Calculated properties

- HgTaOF4 (P-1, triclinic): r2SCAN+rVV10 density 7.32 g/cm³, energy above competing phases 22 meV/atom, cohesive energy 5.04 eV/atom
- CaBr2 (calcium bromide) (P-31m, trigonal): r2SCAN+rVV10 density 3.47 g/cm³, cohesive energy 4.01 eV/atom; vs experiment: CaBr2 (Pnnm): density = 3.353 g/cm³ (given as specific gravity), cohesive energy = 259.9 kcal/mol, or 3.757 eV per atom
- MgPdAl2 (Cmcm, orthorhombic): r2SCAN density 4.48 g/cm³, cohesive energy 3.79 eV/atom, states at Fermi level 0.28 per eV per atom
- Li3TaS4 (P-43m, cubic): r2SCAN density 2.45 g/cm³, cohesive energy 4.40 eV/atom
- cubic silicon hexaboride: r2SCAN density 2.192 g/cm³, mean distance to the nearest neighbour 1.852 Å, lattice constant a 4.130 Å, mean distance from the Si site to its 24 nearest neighbours 3.035 Å; vs experiment: a = 4.13 Å (diffraction); SiB6 (Pnnm): density = 2.43 g/cm³ (theoretical density)
- Gd2Mn2I (P-6m2): r2SCAN+rVV10 density 7.32 g/cm³, cohesive energy 3.82 eV/atom, states at Fermi level 0.711 per eV per atom
- Pb3SnTi2O9 (P4mm, tetragonal): PBE density 7.482 g/cm³, mean distance to the nearest neighbour 2.035 Å, lattice constant a 3.862 Å, mean distance from the Sn site to its 5 nearest neighbours 2.051 Å
- LiCdSb (F-43m, cubic): PBEsol density 5.52 g/cm³